Computed values

* Nb-Mo compound NbMo in No. 227: DFT (PBEsol) (remark: without LO-TO splitting) maximum zone-center phonon frequency (no LO-TO splitting) 259 cm^-1
* LuTaN$_2$O in No. 26, constrained to the LaTaN$_2$O lattice: MACE-MPA-0 (machine-learned potential) (remark: without LO-TO splitting) maximum zone-center phonon frequency (no LO-TO splitting) 894 cm^-1
* gold copper aluminum selenide (AuCuAl$_2$Se$_4$) in No. 82, [100]–[001] shear strain: +1.12%: SevenNet-0 (machine-learned potential) (remark: without LO-TO splitting) maximum zone-center phonon frequency (no LO-TO splitting) 333 cm^-1
* ilmenite LiNbO$_3$, -1% biaxial strain parallel to (11$\bar{2}$0): DFT (PBEsol) (remark: without LO-TO splitting) maximum zone-center phonon frequency (no LO-TO splitting) 776 cm^-1 [experiment: unstrained LiNbO3 (R-3): highest zone-centre phonon 738 cm⁻¹ (powder, Raman scattering)]
* manganese iridium cobalt germanide (MnIrCoGe) in No. 216, external pressure of 12 GPa: HISS (remark: without LO-TO splitting) maximum zone-center phonon frequency (no LO-TO splitting) 294 cm^-1
* nickel hafnium antimonide (Ni$_2$HfSb) in No. 194: DFT (r2SCAN) (remark: without LO-TO splitting) maximum zone-center phonon frequency (no LO-TO splitting) 236 cm^-1
* barium calcium chromium oxide (Ba$_2$CaCrO$_6$) in No. 225: DFT (r2SCAN) (remark: without LO-TO splitting) maximum zone-center phonon frequency (no LO-TO splitting) 761 cm^-1
* potassium mercury phosphide (K$_4$HgP$_2$) in No. 166: r2SCAN+rVV10 (remark: without LO-TO splitting) maximum zone-center phonon frequency (no LO-TO splitting) 335 cm^-1 [experiment: highest zone-centre phonon 341 cm⁻¹ (powder, far-infrared absorption)]
* SbF3 in Cmcm: HSE06+D3 (remark: without LO-TO splitting) maximum zone-center phonon frequency (no LO-TO splitting) 525 cm^-1
* Hg7STe6 in R-3m: DFT (PBEsol) (remark: without LO-TO splitting) maximum zone-center phonon frequency (no LO-TO splitting) 153 cm^-1
* barium magnesium telluride (Ba$_4$MgTe$_5$) in No. 166: PET-OMAD-S (machine-learned potential) (remark: without LO-TO splitting) maximum zone-center phonon frequency (no LO-TO splitting) 201 cm^-1
* Cs$_2$Rb$_2$OAt$_2$ in No. 139: PBE0 (remark: without LO-TO splitting) maximum zone-center phonon frequency (no LO-TO splitting) 248 cm^-1
* TaAgCo4 in F-43m: DFT (r2SCAN) (remark: doubtful; without LO-TO splitting) maximum zone-center phonon frequency (no LO-TO splitting) 361 cm^-1
* Ca$_3$SeC$_3$ in No. 187: SevenNet-l3i5 (machine-learned potential) (remark: without LO-TO splitting) maximum zone-center phonon frequency (no LO-TO splitting) 1752 cm^-1
* lithium nickel antimonide (LiNi$_4$Sb$_2$) in No. 166: MACE-MPA-0 (machine-learned potential) (remark: without LO-TO splitting) maximum zone-center phonon frequency (no LO-TO splitting) 246 cm^-1
* Ag4In in C2/m: DFT (PBEsol) (remark: without LO-TO splitting) maximum zone-center phonon frequency (no LO-TO splitting) 149 cm^-1
* cadmium tin selenide (CdSn$_3$Se$_4$) in No. 123, [100]–[001] shear strain: +3%: DFT (PBEsol) (remark: without LO-TO splitting) maximum zone-center phonon frequency (no LO-TO splitting) 147 cm^-1
* C$_3$S$_2$ in No. 64: rVV10 (remark: without LO-TO splitting) maximum zone-center phonon frequency (no LO-TO splitting) 2124 cm^-1
* C$_{10}$H$_4$Cl$_4$N$_2$O$_2$ in No. 15, external pressure of 6 GPa: rVV10 (remark: without LO-TO splitting) maximum zone-center phonon frequency (no LO-TO splitting) 3162 cm^-1
* Ba-Pd-Zn compound BaPdZn$_2$ in No. 166, +3.6% biaxial strain parallel to (0001): hybrid DFT (HSE06) (remark: without LO-TO splitting) maximum zone-center phonon frequency (no LO-TO splitting) 140 cm^-1
* Pt-Al-Sn compound PtAl$_4$Sn in No. 123: BEEF-vdW (remark: without LO-TO splitting) maximum zone-center phonon frequency (no LO-TO splitting) 323 cm^-1
* Ru-Pt-Ag-Al compound RuPt$_2$AgAl$_4$ in No. 166: MACE-MPA-0 (machine-learned potential) (remark: without LO-TO splitting) maximum zone-center phonon frequency (no LO-TO splitting) 282 cm^-1
* SrCaMnGaO$_5$ in No. 5: r2SCAN+U (remark: without LO-TO splitting) maximum zone-center phonon frequency (no LO-TO splitting) 770 cm^-1
* Rb$_3$NpO$_4$(OH)$_2$·3H$_2$O in No. 15: DFT (r2SCAN) (remark: without LO-TO splitting) maximum zone-center phonon frequency (no LO-TO splitting) 3649 cm^-1